DFT results

Compound, Symmetry, System, experiment, Functional, Remark, Result
Ba3Si4, P42/mnm, -, -, r²SCAN, -, Ba phonon band center 79 cm-1; Si phonon band center 236 cm-1
Os(0001) on ZrSi(210) (FeB structure), -, -, -, r2SCAN+rVV10, -, W_sep 4.01 J/m^2; Wad (capped at 2γ_metal) 4.01 J/m^2; contact angle 84 deg; interfacial distance 1.91 Å
IrCuGe4, I4/mcm, -, -, r²SCAN, -, "ħω_p (intraband, unscreened) 2.76 eV; minimum unscreened ħω_p over polarizations 1.85 eV; energy of the lowest-lying plasmon 17.96 eV; solar absorptance αs (opaque) 43 %; visible light transmission (VLT) through a 10 nm film 15 %; spectral width of the hyperbolic regime 0.00 eV"
Nb5Se3S, Cm, -, -, LDA, doubtful: it includes the strain energy of another functional's geometry, ΔHf -0.85 eV atom⁻¹
PdTiO4, Cmmm, -, -, HSE, -, "calculated smallest direct band-gap energy Eg,dir 1.28 eV; calculated electronic band gap Eg with SOC included 1.28 eV; calculated minimum direct band gap with spin-orbit coupling 1.31 eV"
K7Nb(SO4)6, R-3, -, -, r²SCAN, -, mean Bader effective charge QB of K 0.90 e; mean Bader effective charge QB of Nb 2.97 e; mean Bader effective charge QB of S 4.07 e; mean Bader effective charge QB of O -1.40 e
wurtzite-stannite Cu2ZnSnS4, -, -, "Cu2ZnSnS4 (I-4): Debye temperature 294 K (polycrystal, calorimetric, relaxation calorimetry)", r²SCAN, -, "maximum phonon wavenumber 362 cm-1; ωLO,max at Γ 362 cm-1; mean phonon frequency 198 cm-1; first-moment Debye temperature 379 K; max. phononic bandgap width 71 cm-1; ZPE 36.8 meV/atom"
Al2GeSe, I-42d, Al vacancy, -, r2SCAN with HSE06 band edges, -, "ZPL position for electron capture by a center of charge 0 1.08 eV; E_rel (e⁻ capture at q = 0) 0.71 eV; mean energy of the phonons coupled to electron capture by a center of charge 0 15 meV; S (Huang–Rhys, lower bound) for e⁻ capture at q = 0 46.2; configuration-coordinate crossing-point barrier for electron capture by the 0 charge state 0.05 eV"